r²SCAN+rVV10 gives Cu4Te4Zr (I-42m, #121) (at 300 kelvin) a median free path (heat carriers) of 64 nm, a median speed (heat carriers) of 1.9 km/s and a median lifetime (heat carriers) of 28 ps.
GGA-PBEsol gives CuTe2Y (R3m, #160) (constrained to the CuInTe2 lattice) (remark: doubtful: the gap is so narrow that the bands may be crossed or inverted) a calculated smallest direct gap of 0.484 eV.
r²SCAN gives AsP3Si2Zn2 (C2, #5) a highest polar longitudinal frequency of 505 cm-1.
HSE predicts that a (100) slab of As4BeGe2Zn (I-42m, #121) (13.8 Å slab) (remark: doubtful: it includes the strain energy of another functional's geometry) has a surface energy of 1.0 J/m².
r²SCAN gives AgCd2TeO6 (P1) a mean Bader basin volume (Ag) of 15.5 Å³, a mean Bader basin volume (Cd) of 14.9 Å³, a mean Bader basin volume (Te) of 8.7 Å³ and a mean Bader basin volume (O) of 12.8 Å³.
r²SCAN+rVV10 gives ordered Mg0.5Zn0.5Se (Pna21, #33) (at 300 kelvin) a lattice thermal conductivity within one 100 nm grain (a) of 4.8 W/(m K), a lattice thermal conductivity within one 100 nm grain (b) of 5.0 W/(m K) and a lattice thermal conductivity within one 100 nm grain (c) of 5.4 W/(m K).
HSE gives delafossite copper indium oxide (R-3m, #166) (applied [0001]–[11-20] shear of +3.38%) a calculated band gap of 1.7 eV.
r²SCAN+rVV10 predicts that galena (PbS) (Fm-3m) has an energy above hull of 0.0 meV/atom, a cohesive energy of 3.76 eV/atom, a density of 7.58 g/cm³ and a formation energy with spin-orbit coupling of -0.551 eV/atom. Experiment gives it a cohesive energy of 570 kJ/mol (heats of formation), a density of 7.5 g/cm³ (cubic) and a formation enthalpy of -100 kJ/mol (298 K).
r²SCAN predicts that the 193Ir Mössbauer resonance in Ca2IrNi4Sb3 (P-4m2, #115) has an isomer shift against Ir metal (Ir) of 0.32 mm/s.
r²SCAN predicts that CuKO (I4/mmm, #139) (+1.5% equibiaxial strain in (001)) (remark: without LO-TO splitting) has a highest zone-center phonon of 595 cm⁻¹.
r²SCAN predicts that BaCoGe2Ru (I-4m2, #119) has a field gradient Vzz (Ba) of -13.9 ×10²¹ V/m², a field gradient's asymmetry (Ba) of 0.01, a quadrupole coupling size (Ba) of 79.3 MHz, a highest NQR line (Ba) of 39.7 MHz, a field gradient Vzz (Co) of -0.83 ×10²¹ V/m² and a field gradient's asymmetry (Co) of 0.28.
HSE predicts that B2GeNiO6 (R-3, #148) has a calculated least direct gap of 5.84 eV.
r²SCAN predicts that B2EuF8 (C2/m, #12) has an elastic constant (C44) of 12.2 GPa, an elastic constant (C55) of 31.8 GPa, an elastic constant (C66) of 23.3 GPa, an elastic constant (C15) of 15.7 GPa, an elastic constant (C25) of -8.9 GPa and an elastic constant (C35) of 2.6 GPa.
MACE-MPA-0 (machine-learned potential) predicts that Ba2Nb2O8Pb (R-3m, #166) has a volume of 18 Å³ per atom.
r²SCAN gives NaLi8NSe3 (Pm-3m) an electron effective mass of 0.37 electron masses.
HSE predicts that Nb4O15Sr5 (P-3c1, #165) has a calculated least direct gap of 4.50 eV, a density of 5.48 g/cm³ and an energy above competing phases of -5 meV/atom. When Nb4O15Sr5 (P-3c1) is measured, the band gap is 4.04 eV (powder, diffuse reflectance onset). When Nb4O15Sr5 (phase not stated) is measured, the density is 5.49 g/cm³ (from XRD lattice parameters).
r²SCAN+rVV10 gives BaS3Sr2 (Immm, #71) a rms displacement at 298 K (S, a) of 0.097 Å, a rms displacement at 298 K (S, b) of 0.099 Å and a rms displacement at 298 K (S, c) of 0.097 Å.
r²SCAN predicts that amorphous HfMgO3 on monolayer MoTe2 (remark: a learned potential made the glass; this method failed its lab check) has an insulator density of 6.857 g/cm³ and an insulator's optical permittivity of 3.622.
r²SCAN gives a (113) slab of FeNi2 (P4/mmm, #123) a work function of 5.0 eV.
AMSET without the carriers' screening of phonons (r²SCAN's bands fitted to HSE06's, with spin-orbit coupling) gives Ba2ZnAs2 (Ibam) a mobility of electrons at 600 K by AMSET of 11 cm²/(V s), a peak power factor with electrons at 600 K by AMSET of 11.8 μW/(cm K²), a Seebeck coefficient with 10¹⁹ electrons per cm³ at 600 K by AMSET of -357 μV/K, a peak figure of merit with electrons at 600 K for an assumed lattice of 0.30, a mobility of electrons at 600 K by AMSET along the second-best axis of 13 cm²/(V s) and a rate at which polar phonons scatter electrons in the pure crystal at 600 K of 240.6 per ps.
r²SCAN gives AlIn2N5Y2 (R-3m, #166) a lowest optical phonon at the zone centre (negative if imaginary) of 77.72 cm⁻¹.
r²SCAN predicts that GaIrRhZr (I-4m2, #119) has an absorption of a small sphere in water (400 to 700 nm) of 11 μm²/μm³ and an absorption of a small sphere in water (700 to 1350 nm) of 3.8 μm²/μm³.
r²SCAN predicts that IrLi2Mg (P-43m, #215) has a states at the Fermi level of 0.32 per eV per atom.
r²SCAN gives Au2GaPd6 (P42/mnm, #136) a calculated band gap of 0.0 eV.
r²SCAN gives AtCaHO (C2/m, #12) an electron mass (at 8° from c) of 0.29 m_e and an electron mass (across that direction) of 0.26 m_e.
GGA-PBEsol gives BaF4Fe (Cmc21, #36) a static dielectric constant of 12.
GGA-PBEsol predicts that Ti6Mn3TlCd2 (Cmmm) has a bulk modulus of 136 GPa.
r²SCAN+rVV10 predicts that CsEuS2 (R-3m) has a unscreened plasma energy of free electrons of 1.16 eV, a least unscreened plasma energy over polarisations of 0.36 eV, a lowest plasmon of 18.41 eV, a sunlight absorbed by an opaque piece of 84 %, a daylight through a 10 nm film of 85 % and a width of hyperbolic range of 0.12 eV.
GGA-PBEsol predicts that NiO2Pd (R-3m, #166) (remark: without LO-TO splitting) has a highest zone-center phonon of 621 cm⁻¹.
r²SCAN predicts that F3In2 (C2/m, #12) has a lattice constant a of 15.19 Å, a lattice constant b of 4.284 Å, a lattice constant c of 5.997 Å, a density of 5.291 g/cm³, a mean distance to the nearest neighbour of 2.226 Å and a β of the conventional cell of 112.8 °.
r²SCAN+rVV10 gives amorphous silicon-hydrogen (91 at.% Si and 9 at.% H, 2.272 g/cm3) (remark: a learned potential made the glass; this method failed its lab check; its conductivities tend to be low) a Allen-Feldman thermal conductivity (100 K) of 0.446 W/(m K), a Allen-Feldman thermal conductivity (150 K) of 0.580 W/(m K), a Allen-Feldman thermal conductivity (200 K) of 0.657 W/(m K), a Allen-Feldman thermal conductivity (250 K) of 0.702 W/(m K), a Allen-Feldman thermal conductivity (400 K) of 0.760 W/(m K) and a Allen-Feldman thermal conductivity (500 K) of 0.776 W/(m K).
r²SCAN predicts that GaGe2Ni9 (P4/mmm, #123) has a formation energy of -0.3 eV per atom.